Crystal  Space group  System  lab value  Functional  Result
Ag2Al  Pnma  -  -  DFT-r2SCAN  energy of formation -0.05 eV per atom
MnB2O4  Pc, No. 7  double counting: following, kelvin: 600  -  PBEsol+DMFT at 600 K  magnetic ions' share of the states at the poorer edge of the gap by DMFT, taken as 0 if there is no gap or a wide band sets it 65 %; mean lasting moment of the Mn atoms by DMFT 4.9 μB
Co2Fr5O7  Cmm2, No. 35  -  -  r2SCAN+U  calculated least direct gap 0.60 eV
layered FeLiO2  R-3m, No. 166  -  FeLiO2 (cubic, Fm-3m): density = 4.368 g/cm³ (single crystal)  r2SCAN+U  density 4.30 g/cm³; energy above competing phases 27 meV/atom
CsNaO  P4/nmm  -  -  DFT-HSE06  calculated least direct gap 3.10 eV
MnCuSr2O5  Pmmm, No. 47  -  -  r2SCAN+U  volume 12.2 Å³ per atom
Os2Y3Ge3  Cmcm, No. 63  -  -  DFT-r2SCAN  density 8.95 g/cm³; energy above competing phases 10 meV/atom; cohesive energy 5.75 eV/atom; states at Fermi level 0.36 per eV per atom
NbNTe  P4/nmm, No. 129  compare: mixture  -  PBE against the same mixture  energy in PBE above the mixture of its competing phases 195 meV per atom
GeSi5C5Sn  P3m1, No. 156  -  -  SevenNet-l3i5 (machine-learned potential)  lowest optical phonon at the zone centre (negative if imaginary) 66.92 cm⁻¹
Mn2ZnY2N4  P3m1, No. 156  -  -  DFT-HSE06  calculated least direct gap 1.31 eV
Ni4ThP2  P4_2/mnm, No. 136  -  -  DFT-r2SCAN  volume 13.6 Å³ per atom
SCl2  P-42_1m, No. 113  -  -  r2SCAN+rVV10  density 2.06 g/cm³; cohesive energy 2.10 eV/atom
BeBaS2  P2_1/c, No. 14  (100) facet  -  r2SCAN+rVV10  surface energy 0.52 J/m²
Cs2Te  Fm-3m, No. 225  -  Cs2Te (Pnma): density = 4.3 g/cm³ (pycnometric)  DFT-r2SCAN  density 3.63 g/cm³; energy above competing phases -167 meV/atom; cohesive energy 2.45 eV/atom
Ni11Co6La2C3  R-3m, No. 166  -  -  DFT-r2SCAN  energy of formation 0.01 eV per atom
GdFeO3  Pnma  -  -  a study of an altermagnet's splitting in HSE06 (with r2SCAN+U's k-mesh correction)  mean altermagnetic splitting in HSE06 0.011 eV
Sb2STe2  R3m, No. 160  nanosheet, 3 layers  -  PBE+D3(BJ)  cleavage energy 0.58 J/m²
GaPd3  Cmcm, No. 63  -  -  DFT-PBE  volume 15.1 Å³ per atom
Co2Sr3O5I2  C2/m, No. 12  -  -  DFT-r2SCAN  energy of formation -2.03 eV per atom
YCuTe2  P3m1  -  -  r2SCAN+rVV10  density 6.10 g/cm³; energy above competing phases 24 meV/atom; cohesive energy 4.42 eV/atom
wurtzite BeO  P6_3mc, No. 186  gap: HSE06  exciton binding energy = 175 meV (wurtzite)  the Bethe-Salpeter equation (on r2SCAN's bands)  binding energy of the lowest singlet exciton by the Bethe-Salpeter equation 0.741 eV; height of the first bright exciton above the lowest singlet 0.000 meV; total oscillator strength of the first bright exciton 6.74 per nm³; best-polarised oscillator strength of the first bright exciton 20.2 per nm³
Mg3Ca3Sb4  R3m, No. 160  -  -  DFT-r2SCAN  density 3.82 g/cm³; cohesive energy 3.07 eV/atom
cubic BaF2  -  -  volume = 19.86 Å³/atom (diffraction)  r2SCAN+D3(BJ)  volume 19.7 Å³ per atom
WO2Br2  Pmma, No. 51  nanosheet, 1 layer  -  rev-vdW-DF2  cleavage energy 0.11 J/m²